First-principles data

We ran r2SCAN+U on rhombohedral SrMn$_{3}$(CO$_{3}$)$_{4}$ (R32) and found that its ab-plane effective electron mass is 1.4 m0 and its electron effective mass along c is 3.0 m0. When TiMo2NbC2 (Pm) is calculated with MACE-MPA-0 (machine-learned potential), the Voigt–Reuss–Hill shear modulus is 81.60 GPa, the modulus of elasticity (Hill average) is 220.1 GPa, the Poisson's ratio (Voigt–Reuss–Hill average) is 0.349, the polycrystalline longitudinal elastic wave velocity v$_{l}$ is 6.763 km/s, the transverse sound velocity v$_{t}$ of the polycrystalline aggregate is 3.260 km/s and the Debye characteristic temperature from elastic data is 465.7 K. When Ag2ZrIn (P4mm) is calculated with r²SCAN, the density of states at the Fermi level is 0.58 per eV per atom. When tetragonal HfW (P4/nmm) is calculated with r²SCAN, the lowest Γ-point phonon frequency excluding acoustic modes (imaginary reported as negative) is 93.94 1/cm, the phonon contribution to the basal-plane electrical resistivity at 300 K is 43.31 μΩ-cm, the phonon resistivity ρ$_{ph}$ parallel to c at T = 300 K is 93.96 μΩ-cm, the λ is 1.490 and the 300 K electron mean free path is 1.962 nm. We ran r2SCAN+U shifted to the HSE06 gap on monoclinic NaVF$_{4}$ (P2$_{1}$/c) and found that its photon energy at which the direct absorption coefficient reaches 1 μm⁻¹ is 3.48 eV, its calculated offset of the absorption onset above the band gap is 0.03 eV, its photon energy at which the direct absorption coefficient reaches 10 μm⁻¹ is 6.48 eV, its α at 589 nm (direct transitions only) is 0.00 per μm and its ideal solar cell efficiency for a 0.5 μm thick absorber with direct absorption only is 1.2 %. We ran r2SCAN+U shifted to the HSE06 gap on monoclinic K$_{3}$Fe$_{2}$(PO$_{4}$)$_{3}$ (C2/c) and found that its photon energy at which the direct absorption coefficient reaches 1 μm⁻¹ is 3.83 eV, its calculated offset of the absorption onset above the band gap is 0.01 eV, its photon energy at which the direct absorption coefficient reaches 10 μm⁻¹ is 4.16 eV, its α at 589 nm (direct transitions only) is 0.00 per μm and its ideal solar cell efficiency for a 0.5 μm thick absorber with direct absorption only is 0.2 %. When orthorhombic TeO$_{2}$ (tellurium dioxide) (Pnma) is calculated with r2SCAN+rVV10, the calculated minimum direct band gap is 3.46 eV and the calculated band gap including spin-orbit coupling is 3.33 eV. In experiments on TeO2 (alpha-TeO2 (paratellurite), P41212), the smallest direct gap is 3.79 eV (powder, diffuse reflectance spectroscopy). In experiments on TeO2 (α, P41212), the optical gap is 3.75 eV. We ran r2SCAN+D4 on rutile manganese difluoride (P4$_{2}$/mnm) and found that its mean atomic volume is 12.9 Å³/atom. When MnF2 (P42/mnm) is measured, the volume is 13.11 Å³/atom (diffraction). We ran r2SCAN+rVV10 shifted to the HSE06 gap on InSiPo (R-3m) and found that its refractive index extrapolated to infinite wavelength is 3.42, its optical dielectric constant is 11.7, its refractive index at a wavelength of 589 nm is 4.19, its birefringence in the long-wavelength limit is 0.047, its double refraction for 589 nm light is 0.059 and its photon energy at which the direct absorption coefficient reaches 1 μm⁻¹ is 1.42 eV. When triclinic Ag$_{2}$PdAuBr$_{6}$ (P1) is calculated with r2SCAN+rVV10, the Pd–Br nearest-neighbor distance is 2.45 Å, the Au–Br nearest-neighbor distance is 2.52 Å and the Ag–Br nearest-neighbor distance is 2.66 Å. We ran HSE06 on YTaN2 (R-3m) and found that its density of electronic states g(E) within roughly 0.2 eV on either side of the Fermi level is 0.277 states/eV per atom and its average Fermi velocity is 7.167 10⁵ m/s. When tetragonal SiO$_{2}$ (silicon dioxide) (I-42d) is calculated with r²SCAN, the axial strain ε$_{a}$ (%) at a volume strain of 1% is 0.45 and the percent change in lattice parameter c per 1% change in volume is 0.10.